At the DFT (r2SCAN) level, anti-Ruddlesden-Popper Ca$_{4}$P$_{2}$O shows a thermal expansion at 300 K (a) of 11.4 ppm/K, a thermal expansion at 300 K (b) of 11.4 ppm/K and a thermal expansion at 300 K (c) of 24.0 ppm/K.
At the r2SCAN+rVV10 level, β-GaSe (space group P63/mmc) shows a thermal expansion at 300 K (a) of 8.4 ppm/K, a thermal expansion at 300 K (b) of 8.4 ppm/K and a thermal expansion at 300 K (c) of 12.1 ppm/K. Measurements on GaSe (phase not stated) find a linear thermal expansion coefficient of 10.85 10⁻⁶/K (in the basal plane, 300 K) and a linear thermal expansion coefficient of 9.15 10⁻⁶/K (along c, 300 K).
According to DFT (r2SCAN), YCu$_{2}$Ge$_{2}$ (space group I4/mmm) has a thermal expansion at 300 K (a) of 18.2 ppm/K, a thermal expansion at 300 K (b) of 18.2 ppm/K and a thermal expansion at 300 K (c) of 6.4 ppm/K.
At the DFT (r2SCAN) level, C40 MoSi$_{2}$ shows a thermal expansion at 300 K (a) of 8.2 ppm/K, a thermal expansion at 300 K (b) of 8.2 ppm/K and a thermal expansion at 300 K (c) of 5.1 ppm/K. When MoSi2 (I4/mmm) is measured, the linear thermal expansion coefficient is 9.4 10⁻⁶/K (along c). When MoSi2 (tetragonal, I4/mmm) is measured, the linear thermal expansion coefficient is 8.25 10⁻⁶/K (in the basal plane, 293 to 1343 K).
At the DFT (r2SCAN) level, eta-Mn$_{3}$N$_{2}$ shows a thermal expansion at 300 K (a) of 13.6 ppm/K, a thermal expansion at 300 K (b) of 13.6 ppm/K and a thermal expansion at 300 K (c) of 2.8 ppm/K.
At the DFT (r2SCAN) level, V$_{5}$S$_{8}$ (space group C2/m) shows a thermal expansion at 300 K (a) of 8.4 ppm/K, a thermal expansion at 300 K (b) of 9.5 ppm/K and a thermal expansion at 300 K (c) of 11.3 ppm/K.
At the DFT (r2SCAN) level, gamma-TeO$_{2}$ shows a thermal expansion at 300 K (a) of 13.5 ppm/K, a thermal expansion at 300 K (b) of 31.0 ppm/K and a thermal expansion at 300 K (c) of 6.5 ppm/K. When TeO2 (amorphous) is measured, the linear thermal expansion coefficient is 17 10⁻⁶/K. When TeO2 (tetragonal, P41212) is measured, the linear thermal expansion coefficient is 4.9 10⁻⁶/K (single crystal, along c).
At the r2SCAN+rVV10 level, 2H-MoSe$_{2}$ (space group P6$_{3}$/mmc) shows a thermal expansion at 300 K (a) of 7.0 ppm/K, a thermal expansion at 300 K (b) of 7.0 ppm/K and a thermal expansion at 300 K (c) of 10.0 ppm/K. In experiments on it, the linear thermal expansion coefficient is 7.2 10⁻⁶/K (in the basal plane, 293 to 1073 K, X-ray diffraction).